First-principles data

When orthorhombic Mn3P (space group Cmcm, no. 63) (-2.4% [010] uniaxial strain) is calculated with PBEsol+DMFT, the γel is 50.00 mJ/(mol K²). In the lab, unstrained Mn3P (I-4) shows a Sommerfeld coefficient of 104 mJ/(mol K²).

When orthorhombic TaMoAsBi (space group Imm2, no. 44) is calculated with PBEsol+DMFT, the γel is 8.492 mJ/(mol K²).

When hexagonal CaRuO3 (space group P6_322, no. 182) is calculated with PBEsol+DMFT, the γel is 17.815 mJ/(mol K²). When CaRuO3 (Pnma) is measured, the Sommerfeld coefficient is 84 mJ/(mol K²) (polycrystal, specific heat).

When NaRuFeP2 (space group F222) (I-4m2 order) is calculated with PBEsol+DMFT, the γel is 10.595 mJ/(mol K²).